stishovite (SiO2) (space group P42/mnm) (+1% uniaxial strain along [110]) was studied in PET-MAD-S 1.6 (machine-learned potential), where its Tr(κL)/3 at 300 K equals 67.03 W m⁻¹ K⁻¹, its κL perpendicular to c at 300 K equals 51.87 W m⁻¹ K⁻¹, its κL along the c axis at 300 K equals 97.33 W m⁻¹ K⁻¹ and its Tr(κL)/3 at 300 K with zero isotopic mass variance equals 68.25 W m⁻¹ K⁻¹. Experiment gives unstrained SiO2 (P42/mnm) a thermal conductivity of 80 W/(m K) (single crystal, 295 K, time-domain thermoreflectance).
GaAl₂Sb₃ (space group P3m1, trigonal) was studied in PET-OMAD-S (machine-learned potential), where its Tr(κL)/3 at 300 K equals 32.61 W m⁻¹ K⁻¹, its κL perpendicular to c at 300 K equals 33.13 W m⁻¹ K⁻¹, its κL along the c axis at 300 K equals 31.55 W m⁻¹ K⁻¹ and its Tr(κL)/3 at 300 K with zero isotopic mass variance equals 33.19 W m⁻¹ K⁻¹.
Within PET-OMAD-S (machine-learned potential), delafossite copper(I) gallium oxide (space group R3̄m, rhombohedral) (-1% biaxial strain in the (0001) plane) is found to have a Tr(κL)/3 at 300 K of 18.14 W m⁻¹ K⁻¹, a κL perpendicular to c at 300 K of 14.06 W m⁻¹ K⁻¹, a κL along the c axis at 300 K of 26.29 W m⁻¹ K⁻¹ and a Tr(κL)/3 at 300 K with zero isotopic mass variance of 18.44 W m⁻¹ K⁻¹.
Within PET-MAD-S 1.6+D3(BJ) (machine-learned potential), lithium zinc thiophosphate (space group I4̄, tetragonal) (at 4.5 GPa) is found to have a Tr(κL)/3 at 300 K of 5.076 W m⁻¹ K⁻¹, a κL perpendicular to c at 300 K of 4.542 W m⁻¹ K⁻¹, a κL along the c axis at 300 K of 6.146 W m⁻¹ K⁻¹ and a Tr(κL)/3 at 300 K with zero isotopic mass variance of 5.135 W m⁻¹ K⁻¹.